DFT results

RuBe3AlB [R3m], temperature: 300, grain: 20 / r²SCAN+rVV10 / lattice contribution to the c-axis thermal conductivity at 300 K from Boltzmann transport theory at the r2SCAN level: 32.72 W/(m·K)
Rb2HgNp3O12 [C2/m] / r²SCAN / formation energy relative to the convex hull: 32 meV/atom / cohesive energy Ec: 5.17 eV atom⁻¹ / ρ: 6.56 g cm⁻³ / ΔEf with SOC: -2.486 eV atom⁻¹
AlZn₃Hf₄ [Pmm2] / r²SCAN / abs. cross section per particle volume (small sphere in water, 400–700 nm): 20 μm²/μm³ / abs. cross section per particle volume (small sphere in water, 700–1350 nm): 7.2 μm²/μm³
AlGaSe₂ [P6̄m2], -3% isotropic strain within the (0001) plane / DFT-LDA / theoretical energy gap: 1.40 eV
Ta₃LaO₉ [Pnma], O self-interstitial (Oᵢ) / r²SCAN with HSE06 band edges / 300 K emission peak width (FWHM) for capture of a CBM electron by the +1 charge state: 0.69 eV
CrAu4 [I4/m] / r²SCAN / maximum on-site magnetic moment: 3.78 μ_B / volume magnetization μ0M: 0.00 T / magnitude of the spin polarization at the Fermi level: 0.00 % / energy advantage of parallel spin alignment over the best alternative arrangement: -98 meV per magnetic atom [experiment: ordered moment 3.2 μB (Au4X structure, for Cr, literature magnetic measurement)]
Rb2TbYO4 [P-3m1], Rb vacancy / r²SCAN with HSE06 band edges (remark: further charges may be stable) / 300 K emission peak width (FWHM) for capture of a CBM electron by the 0 charge state: 0.58 eV
RhRu₄FeTi₂B₂ [P2/m] / r²SCAN / bare plasma frequency ωpl: 2.43 eV / rms Fermi velocity ⟨v_F²⟩^(1/2): 2.74 ×10⁵ m/s / ρ0λ product: 24.0 ×10⁻¹⁶ Ω m² / smallest principal plasma frequency: 2.11 eV / ωp,max: 2.84 eV / ρ0λ along the best axis: 18.4 ×10⁻¹⁶ Ω m²